Crystal; Symmetry; System; experiment; Theory; Remark; Calculated band gap [eV]
VPd2Ni2; C2/m; -; -; HSE06 hybrid DFT; -; 0.0
Ti4AlGeN2(11-20) slab; P-6m2; film thickness 6.0 Å; -; HISS; -; 0.0
marcasite iron ditelluride; Pnnm; geometry optimized with r2SCAN; band gap = 0.35 eV (electrical transport); r2SCANh; -; 1.1
LaFeO4; I41/amd; -; -; HSE06 hybrid DFT; -; 1.7
LaSeF; P63/mmc; -; band gap = 2.81 eV (powder, diffuse reflectance); HSE06 hybrid DFT; -; 2.6
Ba2OTe; P4/nmm; (001) in-plane biaxial strain of -1%; unstrained Ba2OTe (P4/nmm): optical gap = 3.0 eV (approximate value); SCAN0; -; 3.5
UPt4Au; F-43m; -; band gap = 0 eV (a metal, no gap); PBEsol+SOC; -; 0.0
BaAgBi(100) slab; P4/nmm; film thickness 10.0 Å; -; DFT-LDA; doubtful: the gap is so narrow that the bands may be crossed or inverted; 0.0